Simulation summary

Formula  Space group  Theory  Result  expt.
Co3GeSi2  Pnma  r²SCAN  calculated density 7.05 g/cm³; energy above the lowest-energy combination of other phases 49 meV/atom; cohesive energy 4.87 eV per atom; density of states at the Fermi level 0.03 per eV per atom  -
orthorhombic PbO2 (lead(IV) oxide)  Pnma, orthorhombic  r²SCAN  average volume per atom 14.7 A^3/atom  PbO2 (P42/mnm): volume 13.87 Å³/atom (diffraction)